PBE gives In2SbAs (space group No. 115) (P-4m2 ordering, 67% unlike pairs) a density of 5.417 g/cm³ and a mean distance to the nearest neighbour of 2.740 Å.

r2SCAN+rVV10 gives PbBi2Po4 (space group No. 166) a formation energy of -0.20 eV per atom.

PET-OMAD-S (machine-learned potential) predicts that OsO2 (space group No. 136) ((001) plane strained biaxially by +1%) has a lowest optical phonon at the zone centre (negative if imaginary) of 154.3 cm⁻¹.

In the lab, bulk KCl (NaCl type, Fm-3m) shows a band gap of 8.5 eV. PBE+D3(BJ) gives the (001) surface plane of rock-salt KCl (12.5 Å thick film) a theoretical band gap of 5.05 eV.

PBEsol predicts that wurtzite CdSe (P = 1 GPa) has a change in volume of -1.820 %.

As measured, Ca3Al2Si2 (Immm) has a volume of 23.85 Å³/atom (diffraction). MACE-MPA-0 (machine-learned potential) gives Ca3Al2Si2 (space group No. 71) a volume of 24.4 Å³ per atom.

LDA predicts that TiCoCu2 (space group No. 99) (remark: doubtful) has a density of states within about 0.2 eV of the Fermi level of 0.553 states/eV per atom.

r2SCAN predicts that AcRuH3 (space group Pm-3m) has a density of 9.43 g/cm³, an energy above competing phases of 129 meV/atom, a cohesive energy of 3.78 eV/atom and a states at Fermi level of 0.31 per eV per atom.